DFT results

According to HSE06 + SOC, holes in the valence band of kieserite (MgSO<sub>4</sub>·H<sub>2</sub>O) (remark: The holes are so heavy that they may hop rather than move in bands, which the calculation assumes) has a thermopower S with 1e+18 carriers/cm³ at 300 K of 715 μV/K, a thermopower S with 1e+19 carriers/cm³ at 300 K of 517 μV/K, a thermopower S with 1e+20 carriers/cm³ at 300 K of 322 μV/K and a thermopower S with 1e+21 carriers/cm³ at 300 K of 153 μV/K. At the r²SCAN+D3(BJ) level, MgBiSbF12 (P1) shows a ΔE<sub>f</sub> of -2.57 eV atom⁻¹. According to r²SCAN, rhombohedral Ti<sub>2</sub>Ni<sub>2</sub>SnSb (R3m) has a bare Drude plasma energy of 2.72 eV, a lowest of the three principal unscreened plasma energies of 2.64 eV, a ħω of the lowest plasmon of 16.30 eV, a solar-weighted absorptance of an optically thick sample of 55 %, a VLT (10 nm film) of 19 % and a hyperbolic bandwidth of 0.00 eV. At the r²SCAN level, cubic MnTeS (F-43m) shows a V<sub>zz</sub>(S) of -2.47 ×10²¹ V/m², a sulfur electric field gradient (EFG) asymmetry parameter of 0.05, a magnitude of the S quadrupole coupling constant of 4.15 MHz and a position of the highest-frequency peak in the sulfur NQR spectrum of 2.07 MHz. At the r²SCAN level, BaBi7Ti6O24 (P1) shows an atomic volume of 13.1 Å3/atom. According to PET-OMAD-S (machine-learned potential), monoclinic HfTa<sub>2</sub>VC<sub>2</sub> (Pm) has a wavenumber of the lowest-lying optical phonon at the Brillouin zone centre (negative if imaginary) of 127.2 cm-1. According to r²SCAN, orthorhombic BaLa<sub>2</sub>In<sub>2</sub>S<sub>7</sub> (Pbam) has a nearest-neighbour In–S distance of 2.47 Å, a nearest-neighbour La–S distance of 2.89 Å and a nearest-neighbour Ba–S distance of 3.32 Å. At the rMS-RPBEl level, trigonal GeSi<sub>5</sub>C<sub>5</sub>Sn (P3m1) (pressure: 10 GPa) shows a calculated band-gap energy of 0.00 eV. In experiments on unstrained CdTe (F-43m), the thermal conductivity is 7.5 W/(m K) (300 K). According to PBEsol, zinc-blende CdTe (F-43m) (+1% (110) biaxial strain) has a wavenumber of the lowest-lying optical phonon at the Brillouin zone centre (negative if imaginary) of 137.4 cm-1, an isotropic average of the lattice thermal conductivity tensor at 300 K of 6.471 W m⁻¹ K⁻¹ and an orientation-averaged phonon thermal conductivity at 300 K for isotopically pure material of 6.609 W m⁻¹ K⁻¹. According to r²SCAN, Pb incorporated on the As sublattice (Pb<sub>As</sub>) (site 2 of 2) in orthorhombic Cs<sub>2</sub>As<sub>3</sub> (Fmmm) (1 of 18 replaced) has a substitutional energy of 0.77 eV. At the r²SCAN+rVV10 level, monoclinic C<sub>14</sub>H<sub>16</sub>FeN<sub>2</sub>O<sub>6</sub> (P2<sub>1</sub>/c) shows a V<sub>zz</sub>(N) of -7.27 ×10²¹ V/m², a nitrogen electric field gradient (EFG) asymmetry parameter of 0.21, a magnitude of the N quadrupole coupling constant of 3.59 MHz, a position of the highest-frequency peak in the nitrogen NQR spectrum of 2.88 MHz, a V<sub>zz</sub>(Fe) of 18.5 ×10²¹ V/m² and an iron electric field gradient (EFG) asymmetry parameter of 0.26. At the LDA level, the (001) surface of Ag2In (Cmcm) (12.0 Å film) shows a density of states N(E) averaged over approximately E<sub>F</sub> ± 0.2 eV of 0.295 states/eV per atom. At the HSE06 level, the Si–Si complex (Si<sub>La</sub>–Si<sub>La</sub>) in A-La<sub>2</sub>O<sub>3</sub> (remark: the host may rearrange around Si_La–Si_La(-2)) shows a metastable (−/2−) CTL above the VBM of 3.50 eV and a metastable (−/2−) CTL below the CBM of 1.80 eV. In experiments on LiNiPO4 (Pnma), the ordered moment is 2.2 μB (olivine, for Ni). At the LAK level, orthorhombic LiNiPO<sub>4</sub> (Pnma) shows a Ni spin moment of 1.72 μ_B. At the r²SCAN level, tetragonal Ir<sub>2</sub>ZrIn (I4/mmm) shows an absorption cross section per unit volume of a small sphere in water from 400 to 700 nm of 11 μm²/μm³ and an absorption cross section per unit volume of a small sphere in water from 700 to 1350 nm of 3.0 μm²/μm³. At the r²SCAN level, rhombohedral Li<sub>3</sub>SrMnN<sub>3</sub> (R-3) shows a root-mean-square displacement of nitrogen along the c axis at 298 K of 0.086 Å and a square root of the mean-square displacement (MSD) of N along an axis normal to c at 298 K of 0.078 Å. According to HSE06, trigonal PtRh<sub>2</sub>Te<sub>6</sub> (P-31m) has a calculated band-gap energy of 0.00 eV. At the r²SCAN level, Y3AsO7 (Cmcm) shows an Y 4d PDOS per atom integrated over occupied states of 1.2, a centroid of the occupied Y 4d PDOS (E<sub>VBM</sub> = 0) of -2.56 eV, an As 4s PDOS per atom integrated over occupied states of 0.7, a centroid of the occupied As 4s PDOS (E<sub>VBM</sub> = 0) of -9.15 eV, an As 4p PDOS per atom integrated over occupied states of 1.2 and a centroid of the occupied As 4p PDOS (E<sub>VBM</sub> = 0) of -5.23 eV. At the r²SCAN with HSE06 band edges level, Y on the Sc site (Y<sub>Sc</sub>) in cubic Y<sub>3</sub>ScO<sub>6</sub> (Ia-3) (under the most favorable growth conditions for the defect) (remark: Its formation energy is below zero at every Fermi level, so either the crystal takes up this defect in bulk, or a competing phase that would limit it isn't listed) shows a ΔH<sub>f</sub> (E<sub>F</sub> = E<sub>VBM</sub> + E<sub>g</sub>/2) of -0.25 eV. At the r²SCAN level, tetragonal YScRuSi<sub>2</sub> (I-4m2) shows a mean imaginary part of the interband dielectric function from 800 to 2500 nm of 19. At the r²SCAN level, monoclinic TeSO<sub>4</sub> (Cc) shows a highest longitudinal piezoelectric constant e of 4.16 C m⁻², a largest longitudinal piezoelectric charge coefficient of 103 pC/N, a largest piezoelectric shear constant d of 178 pC/N, an unsigned hydrostatic piezo coefficient d<sub>h</sub> of 51.8 pC/N, a maximum g<sub>33</sub> over all directions of 290 mV m/N and a maximum thickness-mode electromechanical coupling coefficient k_t² of 48.7 %. According to SevenNet-l3i5 (machine-learned potential), NiPtSi2 (Pmc21) (on the lattice of IrPtSi2) has a VRH shear modulus G of 37.62 GPa, an isotropic Young's modulus in the Voigt–Reuss–Hill (VRH) scheme of 101.7 GPa, a ν<sub>VRH</sub> of 0.351, a polycrystalline longitudinal elastic wave velocity v<sub>l</sub> of 4.372 km/s, an aggregate shear-wave velocity V<sub>S</sub> of 2.094 km/s and a Debye temperature Θ<sub>D</sub> from the average sound velocity of 284.3 K. According to r²SCAN+rVV10, a configurationally random alloy of Pt<sub>0.857</sub>Ir<sub>0.143</sub>S<sub>2</sub> (P-3m1) has a ΔH<sub>mix</sub> of -1.8 meV/atom, a solid-solution interaction parameter W of -0.044 eV per shared site, a net spin moment m<sub>s</sub> of 0.00 Bohr magnetons per atom, a volumetric mass density of 8.03 g/cm³ and a relative volume of mixing ΔV<sub>mix</sub>/V<sub>Vegard</sub> of -3.4 %. According to HSE06, S incorporated on the O site (S<sub>O</sub>) in Ta–O glass (28.6 at.% Ta and 71.4 at.% O) (remark: this method missed its lab check; a learned potential made the glass; only 3 of 6 sites gave a value) has a standard deviation of the vertical +1 → +2 trap level above the valence band edge, taken over sites of 0.22 eV. According to HSE06, orthorhombic CsNiFeF<sub>6</sub> (Imma) has a calculated band-gap energy of 3.41 eV. According to r²SCAN, orthorhombic La<sub>2</sub>GeS<sub>5</sub> (Pbam) has a worst-axis resistivity scaling figure of merit ρ<sub>0</sub> × λ of 886 ×10⁻¹⁶ Ω m². According to r²SCAN+rVV10 shifted to the HSE06 gap, KNaReCl6 (P-31c) has a long-wavelength index of refraction of 1.76, an ion-clamped dielectric constant of 3.10, an optical constant n at 589 nm of 1.80, a birefringence in the long-wavelength limit of 0.005, a birefringence at 589 nm of 0.007 and a constringence of 22. At the r²SCAN level, monoclinic Ca<sub>2</sub>MgPtO<sub>6</sub> (P2<sub>1</sub>/c) (T = 300 K) shows a phonon frequency at which cumulative κ<sub>lat</sub> reaches 50% of the total of 73 cm-1 and a phonon frequency at which cumulative κ<sub>lat</sub> reaches 90% of the total of 150 cm-1. At the r²SCAN+U level, orthorhombic YVO<sub>3</sub> (Imma) shows an average Bader charge of Y of 2.23 e, an average Bader charge of V of 1.93 e and an average Bader charge of O of -1.39 e. According to r²SCAN, Ti2O(PO4)2·2H2O (P-1) has a ΔE<sub>f</sub> of -2.29 eV atom⁻¹. According to rVV10, orthorhombic Cu<sub>5</sub>Al<sub>3</sub> (Cmmm) (remark: doubtful: it includes the strain energy of another functional's geometry) has a ΔE<sub>f</sub> of -0.17 eV atom⁻¹. According to r²SCAN shifted to the HSE06 gap, Ta3O7F (Cmmm) has a long-wavelength index of refraction of 2.15, an ion-clamped dielectric constant of 4.62, an optical constant n at 589 nm of 2.21, a birefringence in the long-wavelength limit of 0.337, a birefringence at 589 nm of 0.393 and a constringence of 25.